Simulation summary

Calculations on MnP-type nickel monosilicide (Pnma, No. 62) (spin-orbit: if heavy) with r2SCAN meta-GGA yield a r2SCAN electron-phonon resistivity at room temperature in the lowest-resistivity direction, including any SOC correction of 8.89 μΩ cm, a resistivity anisotropy ρ_max/ρ_min (r2SCAN, with any spin-orbit correction) of 1.08, a r2SCAN Ziman electron-phonon resistivity at 77 K, SOC-corrected where applicable of 1.02 μΩ cm, a phonon-limited TCR at room temperature (r2SCAN, including any SOC correction) of 0.392 % per K, a τ_Drude(300 K) of 18.0 fs and a plasma energy ħω_p (r2SCAN) of 5.41 eV. In the lab, NiSi (Pnma) shows a plasma energy of 3.8 eV (Drude fit to optical constants).

With r2SCAN+DMFT at 600 K with a fixed double counting, we obtain for orthorhombic LaFe2GeC (Cmcm, No. 63) (double counting: fixed, bands: r2scan, kelvin: 600) a proportion of states on the magnetic ions at the poorer edge of the DMFT band gap, defined as 0 if the gap is absent or set by a broad band of 0.00 %.

With DFT (PBEsol), we obtain for SrAlSi (P-6m2) a G-modulus of 42 GPa and a tensile modulus of 100 GPa.

With r2SCAN meta-GGA, we obtain for tetragonal actinium vanadium nitride Ac3V2N6 (I4/mmm, No. 139) an Ac 6d partial density of states at the Fermi level per eV per Ac atom of 0.16, an Ac 5f partial density of states at the Fermi level per eV per Ac atom of 0.051, a V 3d partial density of states at the Fermi level per eV per V atom of 0.71 and a N 2p partial density of states at the Fermi level per eV per N atom of 0.066.

Calculations on a tantalum vacancy (VTa) in orthorhombic Ta2Sb2S7 (Imm2, No. 44) (at (0, 0, 0), Wyckoff 2a) with r2SCAN+rVV10 with HSE06 band edges (remark: further charges may be stable) yield an ε(1+/1-) − Ev of 0.33 eV, an Ec − ε(1+/1-) of 0.32 eV, an ε(1-/3-) − Ev of 0.50 eV and an Ec − ε(1-/3-) of 0.15 eV.

With r2SCAN meta-GGA, we obtain for monoclinic Th(CO3)2 (C2/c, No. 15) a mh* (∥ b) of 2.9 m₀, a hole effective mass at 11° from the c* axis of 3.4 m₀ and a mh* (11° from a) of 7.4 m₀.

With DFT (PBEsol), we obtain for orthorhombic ordered KCuSe0.25S0.75 (Imm2, No. 44) (-1.2% (010) biaxial strain) a lowest zone-center optical phonon frequency (negative if imaginary) of 58.48 cm^-1.

With r2SCAN meta-GGA, we obtain for tetragonal cobalt nickel zinc nitride Co2NiZnN (P4/mmm, No. 123) a L* (CIELAB colour) of 74, an a* (CIELAB colour) of 2, a yellowness (b*) of 10 and a CIE 1976 a,b chroma of 11.

With r2SCAN meta-GGA, we obtain for ScAg2Sb (P4/mmm) a D(EF) of 0.28 per eV per atom.

With r2SCAN meta-GGA, we obtain for cubic Ta-Pt-Ga compound Ta6PtGa (Pm-3, No. 200) an optical dielectric constant (real part, 633 nm) of -2.6 and a dielectric loss factor ε″ at 633 nm wavelength of 33.

Calculations on triclinic calcium scandium molybdenum oxide CaSc2MoO6 (P1, No. 1) with r2SCAN+U yield a vibrational Helmholtz energy A_vib at 50 K of 66 meV atom⁻¹, a vibrational Helmholtz energy A_vib at 100 K of 65 meV atom⁻¹, a vibrational Helmholtz energy A_vib at 200 K of 58 meV atom⁻¹, a vibrational Helmholtz energy A_vib at 298 K of 43 meV atom⁻¹, a vibrational Helmholtz energy A_vib at 600 K of -38 meV atom⁻¹ and a vibrational Helmholtz energy A_vib at 1000 K of -201 meV atom⁻¹.

Calculations on tetragonal nickel monotelluride (P4_2/m, No. 84) with r2SCAN+rVV10 yield a G-modulus of 12 GPa and a tensile modulus of 35 GPa.

With MS-PBEl, we obtain for orthorhombic indium orthoarsenate (Cmcm, No. 63) a mean atomic volume of 13.7 Å3/atom.

With r2SCAN meta-GGA, we obtain for tetragonal Y-Au-Al compound YAu8Al4 (I4/mmm, No. 139) a D(EF) of 0.36 per eV per atom.

Calculations on tetragonal Ca-Cu-Al compound CaCu2Al9 (I4_1/amd, No. 141) with r2SCAN meta-GGA (remark: metallic, and in good metals electrons carry most of the heat) yield a Pugh's ratio B/G of 2.77, a vl of 6.08 km s⁻¹, a S-wave velocity VS of 3.00 km s⁻¹, a Debye velocity of 3.37 km s⁻¹, a Debye temp. of 392 K and a theoretical minimum κL of 1.0 W/m-K.

With r2SCAN+U, we obtain for monoclinic magnesium manganese oxide Mg2Mn3O8 (C2/m, No. 12) (at a temperature of 300 K) a phononic part of the thermal conductivity for heat flow along the crystallographic a axis of 13 W/m-K, a κL along b of 19 W/m-K and a lattice thermal conductivity along the c axis of 23 W/m-K.